DFT results

Compound; Symmetry; Theory; Remark; Net moment [μB/atom]; experimental value
AuNi₄La; #187; DFT-r2SCAN; -; 0.22; -
SnAuBO₄; #14; r2SCAN+rVV10; -; 0.00; -
CaCdSeS; P3m1; DFT-r2SCAN; -; 0.00; -
Ba2InTiO6; Fm-3m; DFT-r2SCAN; -; 0.10; -
Au₅MnMg₄; #123; DFT-r2SCAN; -; 0.00; -
IrFeZn₂O₆; #14; r2SCAN+U; -; 0.30; -
Al₉Zn₄La₁₁; #65; DFT-r2SCAN; -; 0.04; -
Co₂Tl₃Cl₈; #12; r2SCAN+U+rVV10; -; 0.00; -
Bi₂₃Sr₇O₄₀; #12; r2SCAN+rVV10; -; 0.00; -
TiCuB; Cmcm; DFT-r2SCAN; -; 0.00; -
Fe2NiPd; P4/mmm; DFT (LDA); -; 1.59; -
In₄CuSe₆; #1; DFT-r2SCAN; -; 0.00; -
CuNi₃O; #221; DFT-r2SCAN; -; 0.00; -
IrSr₂BaO₆; #14; DFT-r2SCAN; -; 0.00; -
AlFeCo₂; #123; DFT-r2SCAN; -; 1.25; AlFeCo2 (Fm-3m): saturation moment per atom = 1.175 μB (polycrystal, 10 K, M-H loop)
VAu7; Fm-3m; DFT (LDA); -; 0.40; -
NiFeSb₆; #201; DFT-r2SCAN; -; 0.00; -
Ni₈YLi₃; #160; DFT-r2SCAN; the magnetic order is undecided; 0.00; -
Zr₆O₅; #44; DFT-r2SCAN; -; 0.00; -
FrGdW2O8; C2/c; r2SCAN+U; -; 0.00; -
Co₃Zr₂Sc; #123; DFT-r2SCAN; -; 0.37; -
TiPu₃Tl₄S₈; #166; r2SCAN+rVV10; -; 1.00; -
CuInZrTe4; C2/m; r2SCAN+rVV10; -; 0.00; -
FeTa₅; #12; DFT-r2SCAN; -; 0.07; -